DFT results

formula & space group & system & functional & remark & magnetic moment [μ_B/atom] & expt. \\
\hline
GdCoAl$_{5}$ & No. 123 & - & r²SCAN & - & 0.00 & - \\
Sr2Ru3O8 & C2/m & - & r2SCAN+U & - & 0.00 & - \\
Ti4CrIn3 & P4/mmm & - & r²SCAN & - & 0.05 & - \\
olivine-type NaGdGeO$_{4}$ & - & - & r²SCAN & - & 0.00 & saturation moment per atom 1.01 μB (polycrystal, in a saturating field, 0.4 K, saturation magnetisation in fields up to 7 T) \\
MoFeCa$_2$O$_6$ & P4/mmm & - & GGA-PBEsol & doubtful & 0.28 & MoFeCa2O6 (monoclinic double perovskite, P21/c): saturation moment per atom 0.37 μB (ceramic, SQUID magnetometry) \\
HfNb2Mo & F-43m & - & r²SCAN & - & 0.00 & - \\
ordered HgSe$_{0.8}$S$_{0.2}$ & No. 160 & - & r2SCAN+rVV10 & - & 0.00 & - \\
MnNi$_{4}$Ga$_{3}$ & No. 166 & - & r²SCAN & - & 0.57 & - \\
Na$_{2}$UO$_{3}$ & No. 12 & (010)-oriented surface, film 5.1 angstroms in thickness & HISS & - & 0.33 & - \\
NaO & No. 221 & - & r²SCAN & - & 0.50 & - \\
CoGa$_{4}$Al & No. 140 & - & r²SCAN & - & 0.00 & - \\
Sc$_{2}$CrPt$_{9}$ & No. 123 & - & r²SCAN & - & 0.24 & - \\